Computed values

r²SCAN with HSE06 band edges gives a Ta_i center in InTa(PO4)2(SO4) (No. 9) (under the most favorable growth conditions for the defect) a formation energy with Fermi level at valence band top (charge -1) of 10.18 eV.
r²SCAN shifted to the HSE06 gap gives CuPdGaO4 (Imma) a refractive index at long wavelengths of 3.55, an electronic permittivity of 12.6, a refractive index at 589 nm of 3.94, a birefringence at long wavelengths of 0.702, a birefringence at 589 nm of 1.335 and an onset of direct absorption at 1 per μm of 1.15 eV.
r²SCAN+rVV10 gives YTiF6 (Fm-3m) a formation energy of -3.99 eV per atom.
HSE06 + spin-orbit coupling gives Ag2HgSiSe3S (No. 8) a undoped Seebeck coefficient (600 K) of -659 μV/K and a undoped Seebeck coefficient (900 K) of -454 μV/K.
r²SCAN gives LiAgPb2I6 (R3) a lowest optical phonon at the zone centre (negative if imaginary) of 30.46 cm⁻¹, a mean electronic relative permittivity of 5.503 and a long-wavelength refractive index (mean over directions) of 2.346.
r²SCAN predicts that HgZr(BO3)2 (No. 148) has a magnetic moment of 0.00 μB per atom.
r²SCAN predicts that Ra2LuRuO6 (No. 225) has an energy above hull of 0.0 meV/atom, a cohesive energy of 5.74 eV/atom, a density of 9.33 g/cm³ and a formation energy with spin-orbit coupling of -2.677 eV/atom.
r²SCAN predicts that B2AsP (No. 115) has a rms displacement at 298 K (B, c) of 0.062 Å, a rms displacement at 298 K (B, perpendicular to c) of 0.063 Å, a rms displacement at 298 K (As, c) of 0.052 Å, a rms displacement at 298 K (As, perpendicular to c) of 0.052 Å, a rms displacement at 298 K (P, c) of 0.054 Å and a rms displacement at 298 K (P, perpendicular to c) of 0.054 Å.
r²SCAN+U predicts that MgMnTi(PO4)3 (No. 9) has an elastic constant (C11) of 188 GPa, an elastic constant (C12) of 85.7 GPa, an elastic constant (C13) of 97.2 GPa, an elastic constant (C22) of 243 GPa, an elastic constant (C23) of 107 GPa and an elastic constant (C33) of 210 GPa.
r²SCAN+rVV10 predicts that Pt5RhTe12 (No. 12) has a formation energy of -0.43 eV per atom.
r²SCAN+rVV10 predicts that Th(SO4)(TeO3) (No. 14) has an energy above hull of 0.0 meV/atom, a cohesive energy of 5.46 eV/atom, a density of 6.12 g/cm³ and a formation energy with spin-orbit coupling of -2.268 eV/atom.
r²SCAN gives La2Pt6AlGe (No. 12) an electrons per atom (filled shells, La 5d) of 1.8, a band centre from the Fermi level (filled shells, La 5d) of -3.17 eV, an electrons per atom (filled shells, La 4f) of 0.2, a band centre from the Fermi level (filled shells, La 4f) of -2.40 eV, an electrons per atom (filled shells, Pt 5d) of 9.0 and a band centre from the Fermi level (filled shells, Pt 5d) of -3.52 eV.
AMSET (on r²SCAN's bands) gives cubic spinel Zn2GeO4 (wavelength: 266, thickness: 1200, diameter: 40, bias: 3, gap: HSE06, bands: semilocal) a mobility of electrons in the photodiode of 233.0 cm²/(V s) and a mobility of holes in the photodiode of 10.3 cm²/(V s).
r²SCAN+U+rVV10 gives CsAgCrCl6 (C2) an electron mass (along b) of 5.4 m_e.
r²SCAN predicts that PtRhO4 (No. 109) has a mean Bader charge (Pt) of 1.79 e, a mean Bader charge (Rh) of 1.68 e and a mean Bader charge (O) of -0.87 e.
the study of doping limits (r²SCAN, against HSE06's band edges) predicts that SiTe (No. 160) has a p-type doping limit above the valence-band top of -0.46 eV and a n-type doping limit below the conduction-band bottom of 0.96 eV.
PET-OMAD-S (machine-learned potential) predicts that ZrVW (No. 74) has a volume of 17.0 Å³ per atom.
r²SCAN predicts that Sc4GaS2 (No. 63) has a states at the Fermi level per eV per atom of its element (Sc 3d) of 0.93, a states at the Fermi level per eV per atom of its element (Ga 4s) of 0.007, a states at the Fermi level per eV per atom of its element (Ga 4p) of 0.20 and a states at the Fermi level per eV per atom of its element (S 3p) of 0.039.
r²SCAN+U+rVV10 predicts that CrF5 (No. 19) has a formation energy of -2.28 eV per atom. Experimentally, CrF5 (Pbcm) has a formation enthalpy of -1244 kJ/mol (at 298 K, from gas-phase and heterogeneous equilibria).
r²SCAN gives MoCrSi4 (No. 123) a reflectance (450 nm) of 50 %, a reflectance (550 nm) of 47 %, a reflectance (633 nm) of 45 % and a reflectance (650 nm) of 44 %.
dielectric-dependent PBE0 gives the amorphous La0.6Ba0.4O1.3/Ge interface (remark: a learned potential made the glass; this method failed its lab check) a computed insulator gap of 4.510 eV.
r²SCAN predicts that Sc5Pd4Ag (No. 123) has a colour CIELAB (L*) of 70, a colour CIELAB (a*) of 9, a colour CIELAB (b*) of 23 and a colour CIELAB (C*) of 25.
r²SCAN predicts that La2CdIn5 (No. 139) has a plasma frequency of 4.74 eV, a rms Fermi velocity of 7.03 ×10⁵ m/s, a resistivity times mean free path of 16.6 ×10⁻¹⁶ Ω m², a lowest plasma frequency of 4.73 eV, a highest plasma frequency of 4.75 eV and a resistivity times mean free path along best axis of 16.3 ×10⁻¹⁶ Ω m².
r²SCAN gives Nb2Ir9Cu (P4/mmm) a states at the Fermi level per eV per atom of its element (Nb 4d) of 0.36, a states at the Fermi level per eV per atom of its element (Ir 5d) of 0.72 and a states at the Fermi level per eV per atom of its element (Cu 3d) of 0.41.
r²SCAN gives ScCo5 (P6/mmm) a cohesive energy of 4.70 eV/atom and a density of 7.26 g/cm³.
r²SCAN predicts that Cs2RbNpO5 (No. 71) has a formation energy of -2.38 eV per atom.
r²SCAN gives Ti3NbSb (No. 2) a log moment slope with log volume of 9.08 and a hydrostatic bulk modulus of 123 GPa.
r²SCAN+rVV10 gives Ba6P2Br3Cl (C2/m) a unscreened plasma energy of free electrons of 2.92 eV, a least unscreened plasma energy over polarisations of 2.86 eV, a lowest plasmon of 1.41 eV, a width of clear window above plasmon of 0.63 eV, a sunlight absorbed by an opaque piece of 69 % and a daylight through a 10 nm film of 79 %.
r²SCAN gives YIr3Cu2 (No. 191) a plasma frequency of 3.24 eV, a rms Fermi velocity of 3.41 ×10⁵ m/s, a resistivity times mean free path of 17.5 ×10⁻¹⁶ Ω m², a lowest plasma frequency of 3.08 eV, a highest plasma frequency of 3.31 eV and a resistivity times mean free path along best axis of 16.8 ×10⁻¹⁶ Ω m².
LDA predicts that C7H10O5 (P21) (at 3 GPa) has an electron effective mass of 3.77 electron masses.
a hydrogen-like model (on r²SCAN+rVV10's band mass) predicts that interstitial Br in Cd2Sn2SbAs3 (C2) (remark: a hydrogen-like estimate) has a defect's donor level, below the conduction-band bottom of 0.00 eV and a defect's deepest level, from the nearer band edge of 0.00 eV.
r²SCAN predicts that Sr2HoReO6 (No. 225) has a field gradient Vzz (Sr) of 0.02 ×10²¹ V/m², a field gradient Vzz (O) of 1.22 ×10²¹ V/m², a field gradient's asymmetry (O) of 0.00, a quadrupole coupling size (O) of 0.752 MHz and a highest NQR line (O) of 0.226 MHz.